rock-salt SrPo was studied in HSEsol, where its theoretical lowest direct bandgap equals 2.37 eV, its mass per unit volume equals 6.34 g/cm^3 and its energy relative to competing phases equals -370 meV per atom. Measurements on it find a density of 6.3 g/cm³ (halite type).

Within HSE06, SrPoF4 in I4/mcm, no. 140 is found to have a theoretical lowest direct bandgap of 2.59 eV.

Within HSE06, Cd2CsPBr2 in P-4m2, no. 115 is found to have a theoretical lowest direct bandgap of 2.53 eV.

Within HSE06, AlGaPSe in R3m, no. 160 is found to have a theoretical lowest direct bandgap of 2.02 eV.

PaCsS3 in Pnma, no. 62 was studied in HSE06, where its theoretical lowest direct bandgap equals 2.82 eV.

Rb2LiAlF6 in Fm-3m was studied in HSE06, where its theoretical lowest direct bandgap equals 9.74 eV, its mass per unit volume equals 3.92 g/cm^3 and its energy relative to competing phases equals 25 meV per atom.

Within HSE06, PH5S in P4/nmm, no. 129 is found to have a theoretical lowest direct bandgap of 3.98 eV.

Within HSE06, CrCl2 in Pnnm is found to have a theoretical lowest direct bandgap of 3.52 eV.

Within HSE06, RbGeIO6 in P312 is found to have a theoretical lowest direct bandgap of 4.72 eV and a theoretical energy gap including spin-orbit interaction of 4.62 eV.

Within PBE, NbSrLiO4 in I-4, no. 82 is found to have a theoretical lowest direct bandgap of 4.72 eV.

V2O5 in P4/n, no. 85 was studied in r2SCAN+U+rVV10, where its theoretical lowest direct bandgap equals 1.76 eV. Experimentally, V2O5 (Pmmn) has a smallest direct gap of 2.3 eV (powder, diffuse reflectance).

Within HSE06, LiTiO5As in Aem2, no. 39 is found to have a theoretical lowest direct bandgap of 5.76 eV.